{"formula": "beta-molybdenum diboride", "sg": "R-3m, #166", "xc": "r2SCAN meta-GGA", "volume [Å³ per atom]": 9.1, "measured": "MoB2 (P6/mmm): volume 8.14 Å³/atom (diffraction)"}